DFT-PBE run on Cu3SbSe4 (space group I-42m, No. 121) finished: mean atomic volume = 23 Å3/atom [experimental value: volume = 22.59 Å³/atom (diffraction)]
DFT-r2SCAN run on RuRh2MgO6 (space group R3, No. 146) finished: mean atomic volume = 10 Å3/atom
DFT-r2SCAN run on ZrTi2Mn3 (space group R3m) finished: mean atomic volume = 16 Å3/atom
r2SCAN+rVV10 run on Hg2Cu2SiSe5 (space group P21, No. 4) finished: mean atomic volume = 23 Å3/atom
MACE-MPA-0 (machine-learned potential) run on MgLa2GeO6 (space group R-3) finished: mean atomic volume = 12 Å3/atom
DFT-r2SCAN run on GaFe10B3 (space group Fm-3m, No. 225) finished: mean atomic volume = 11 Å3/atom
DFT-r2SCAN run on GaNi3B (space group P63/mmc, No. 194) finished: mean atomic volume = 10 Å3/atom
PET-MAD-S 1.6 (machine-learned potential) run on Pt2PN3 (space group P21, No. 4) finished: mean atomic volume = 11 Å3/atom